Calculated properties

With r2SCAN+rVV10, we obtain for C13H22O (P-1) a volume per atom of 8.2 Å³/atom. Calculations on ordered AuSn0.5Ge0.5 (R-3m) with DFT-r2SCAN yield a volume per atom of 21.1 Å³/atom. Calculations on La3ZrN4 (C2/c) with DFT-r2SCAN yield a volume per atom of 16.5 Å³/atom. Calculations on Sc2Ni2In (P4/mbm) with DFT-r2SCAN yield a volume per atom of 16.9 Å³/atom. Calculations on parawollastonite (CaSiO3) (P21/c) with r2SCAN0 yield a volume per atom of 13.1 Å³/atom. Experimentally, it has a volume of 13.22 Å³/atom (diffraction). Calculations on LaIrCoO6 (P312) (at 2 GPa) with DFT-PBEsol yield a volume per atom of 12.4 Å³/atom. With r2SCAN+U, we obtain for LaCrReO6 (P-31c) a volume per atom of 13.2 Å³/atom. Calculations on Ca4MgS5 (R-3m) with DFT-HSE06 yield a volume per atom of 21.9 Å³/atom. With rev-vdW-DF2, we obtain for HfSnS4 (C2/m) (-1.5% biaxial strain in the (100) plane) a volume per atom of 22.3 Å³/atom. Calculations on Sc5P4S (I4/mmm) (at 6 GPa) with DFT-PBEsol yield a volume per atom of 17.0 Å³/atom. With r2SCAN+U, we obtain for FeAlO3 (R-3) a volume per atom of 9.4 Å³/atom. Measurements on FeAlO3 (Pna21) find a volume of 9.82 Å³/atom (30 K, diffraction). Calculations on Ag3Bi2SnSe6 (C2/m) with DFT-r2SCAN yield a volume per atom of 24.3 Å³/atom.